r2SCAN predicts that Au$_2$PdGa [P4/mmm] has an Au 5d electron count per atom (filled states) of 9.7, a gold 5d band centre (filled states only, Fermi level at zero) of -5.04 eV, a Pd 4d electron count per atom (filled states) of 9.4, a palladium 4d band centre (filled states only, Fermi level at zero) of -3.10 eV, a Ga 4s electron count per atom (filled states) of 1.4 and a gallium 4s band centre (filled states only, Fermi level at zero) of -6.85 eV.
r²SCAN+rVV10 with HSE06 band edges gives the Zn$_{\mathrm{Ag}}$ defect in AgZn$_2$InTe$_4$ [I$\bar{4}$2m] (under the most favorable growth conditions for the defect) an E$_f$(q = +1, E$_F$ = E$_{VBM}$) of -0.44 eV, an E$_f$(q = 0, E$_F$ = E$_{VBM}$) of 1.08 eV and an E$_f$(q = -1, E$_F$ = E$_{VBM}$) of 2.99 eV.
r2SCAN gives Au2Al [Cmc21] a Re ε$_r$ at 633 nm wavelength of -19 and an imaginary dielectric function ε$_2$(633 nm) of 36.
r²SCAN+rVV10 predicts that CuAsS$_2$ [Pnma] has a bulk modulus (K) of 44.2 GPa.
r2SCAN predicts that recoil-free γ-ray resonance absorption by antimony-121 in Hf$_3$ZrSb$_2$P$_2$ [P3m1] has an average isomer shift relative to InSb of 1.52 mm/s.
r²SCAN+SOC predicts that Li2InScSe3S [P1] has a calculated lowest direct bandgap of 2.781 eV.
r²SCAN with HSE06 band edges predicts that the Cl$_{\mathrm{O}}$ defect in Ca$_2$ZrO$_4$ [Pbam] (4g (0.23, 0.04, 0)) (remark: further charges may be stable) has a number of unpaired electrons in the +1 charge state of 0.00 and a number of unpaired electrons in the 0 charge state of 1.
r²SCAN+rVV10 gives NbBSe [R$\bar{3}$m] a NN B–B separation of 1.88 Å, a nearest-neighbour bond length d(Nb–B) of 2.43 Å and a nearest-neighbour bond length d(Nb–Se) of 2.59 Å.
r2SCAN gives CaAu2Sn [P63/mmc] an optical reflectivity R at 450 nm of 47 %, an optical reflectivity R at 550 nm of 52 %, an optical reflectivity R at 633 nm of 65 % and an optical reflectivity R at 650 nm of 68 %.
HSE06 gives a beta-vanadium pentoxide(001) slab [P2$_1$/m] (top layer a half layer of O, then O, from the bulk band edges) a surface electron affinity of 6.83 eV. Experiment gives V2O5 (Pmmn) a surface electron affinity of 6.46 eV.
r2SCAN gives Rb$_3$Sc$_2$CrS$_6$ [C2/m] a Rb 4p electron count per atom (filled states) of 6.0, a mean energy of the filled rubidium 4p states measured from the valence band edge of -10.91 eV, a Sc 3d electron count per atom (filled states) of 1.6, a Cr 3d electron count per atom (filled states) of 4.6, a mean energy of the filled chromium 3d states measured from the valence band edge of -1.67 eV and a S 3p electron count per atom (filled states) of 5.0.
r²SCAN+rVV10 predicts that K$_2$PbCl$_8$ [C2/m] has a hole effective mass at 12° from the a* axis of 10 m_e, a hole effective mass along the b axis of 12 m_e and a m* of holes at 12° from the c-axis of 23 m_e.
PBEsol gives europium hydride bromide (EuHBr) [P4/nmm] a cell parameter a of 4.053 Å and a unit cell dimension c of 7.070 Å. Measurements on it find a = 4.193 Å (powder, Guinier X-ray diffraction).
HISS predicts that Na$_3$LiBe$_2$S$_4$ [Cm] (remark: doubtful: it includes the strain energy of another functional's geometry) has an enthalpy of mixing ΔH$_{mix}$ from the Ibam end members Na$_2$BeS$_2$ and Li$_2$BeS$_2$ of 15.38 meV per atom.
r²SCAN+rVV10 gives 1L-SnS supported on Ir(100) (remark: the sheet didn't stay whole) a W$_{ad}$ (unrelaxed) of 2.14 J/m², an interlayer distance of 2.29 Å, a contact work function of 5.75 eV and a vacuum-level shift ΔE$_{vac}$ upon sheet adsorption of -1.80 eV.
r²SCAN+rVV10 with HSE06 band edges predicts that I-4 BPO4(100) on I-42d CuInS2(110) has a barrier height for holes going from the film to the substrate of -6.55 eV and a barrier height for electrons going from the substrate to the film of 1.90 eV.
r2SCAN gives ordered Mg$_{0.5}$Zn$_{1.5}$Pd [C2/m] an imaginary dielectric function ε$_2$ (interband only) at 3 eV of 8.7 and an imaginary dielectric function ε$_2$ (interband only) at 5 eV of 5.3.
HSE06 predicts that MnAl2O4 spinel [Fd-3m] has a calculated E$_{gap}$ of 4.59 eV.
r²SCAN+U predicts that Fe$_2$F$_5$·2H$_2$O [C2/c] has a magnetic moment per atom of 0.00 Bohr magnetons per atom. Experimentally, Fe2F5(H2O)2 (Imma) has a saturation moment per atom of 0.0631 μB (powder, spontaneous moment, low temperature, magnetization).
Stillinger-Weber (force field) gives Zn$_2$CdHgS$_3$Se [Amm2] (+2.25% biaxial (100) strain at constant perpendicular cell length) a strain energy per atom of 11.46 meV per atom and an average in-plane stress (tensile positive) of 3.436 GPa.
r²SCAN+rVV10 gives Y8Ge3Se3S [R-3m] an optical reflectivity R at 450 nm of 34 %, an optical reflectivity R at 550 nm of 35 %, an optical reflectivity R at 633 nm of 38 % and an optical reflectivity R at 650 nm of 37 %.
r2SCAN gives Ni$_3$InSn$_2$ [P6/mmm] (-1.5% equibiaxial strain in (0001)) a lowest zone-center optical phonon frequency (negative if imaginary) of 84.01 1/cm.
r²SCAN and r²SCAN+rVV10 predicts that Ag$_2$CdSnSe$_2$S$_2$ [Fmm2] has a frequency of the highest polar LO mode of 337 1/cm.
r²SCAN+D3(BJ) gives HfTiNbTe$_6$ [Cm] a calculated E$_{gap}$ of 0.00 eV.